{"formula": "C12H16Br2CuN4O2", "sg": "P-1", "xc": "r²SCAN+rVV10", "⟨q_Bader⟩(N) [e]": -1.30, "⟨q_Bader⟩(H) [e]": 0.07, "⟨q_Bader⟩(Cu) [e]": 0.96, "⟨q_Bader⟩(C) [e]": 0.55, "⟨q_Bader⟩(O) [e]": -1.15, "⟨q_Bader⟩(Br) [e]": -0.58}
{"formula": "LaMoNO5Sr2", "sg": "Cmc21", "xc": "r2SCAN", "magnetic moment [Bohr magnetons per atom]": 0.00}
{"formula": "La4S3Se", "sg": "Pm-3m", "xc": "r²SCAN+rVV10", "occupied S 3p band centre relative to EF [eV]": -4.60}
{"formula": "AgLaSe4Sr2", "sg": "P2/m", "xc": "r²SCAN+rVV10", "B0 [GPa]": 53}
{"formula": "BeMn2", "sg": "I4/mcm", "xc": "r2SCAN", "volume per atom [A^3/atom]": 11.4}
{"formula": "orthorhombic BaSi2", "sg": "Pnma", "case": "-1.6% biaxial strain in the (010) plane", "xc": "GW (G₀W₀@r²SCAN)", "calculated minimum direct band gap [eV]": 1.422, "lab value": "BaSi2 (Pnma): smallest direct gap = 1.39 eV (film, 500 nm, 295 K, direct absorption edge from photocurrent spectrum)"}
{"formula": "Bi2Se3", "sg": "C2/m", "case": "O at the Se position (O_{Se}), site multiplicity 4, Wyckoff letter i, coordinates 0.17, 0, 0.14", "xc": "r²SCAN+rVV10 with HSE06 band edges", "ε(0/2+) − Ev [eV]": 0.40, "Ec − ε(0/2+) [eV]": 0.44}
{"formula": "CuMnO6Sr3", "sg": "C2/c", "xc": "r²SCAN+U", "energy above the convex hull [meV/atom]": 16, "crystal density [g/cm³]": 5.46}
{"formula": "S3Sb2", "sg": "C2/m", "case": "electrons", "xc": "HSE06 + SOC", "thermopower at 600 K for a doping level of 1e+18 cm⁻³ [μV K⁻¹]": -512, "thermopower at 600 K for a doping level of 1e+19 cm⁻³ [μV K⁻¹]": -321, "thermopower at 600 K for a doping level of 1e+20 cm⁻³ [μV K⁻¹]": -160, "thermopower at 600 K for a doping level of 1e+21 cm⁻³ [μV K⁻¹]": -43}
{"formula": "Ga4La2PdPt3", "sg": "P-4m2", "xc": "r2SCAN", "⟨q_Bader⟩(La) [e]": 1.67, "⟨q_Bader⟩(Pd) [e]": -0.65, "⟨q_Bader⟩(Pt) [e]": -1.41, "⟨q_Bader⟩(Ga) [e]": 0.39}
{"formula": "Cd3O8V2", "sg": "Cmce", "xc": "r2SCAN", "hole effective mass along a [mₑ]": 1.4, "hole eff. mass (c direction) [mₑ]": 1.6, "effective hole mass parallel to b [mₑ]": 4.7}
{"formula": "Bi4CdGe2Zn", "sg": "I-4", "case": "biaxially strained by -3% in the (001) plane", "xc": "HSE06", "volume per atom [A^3/atom]": 32.3}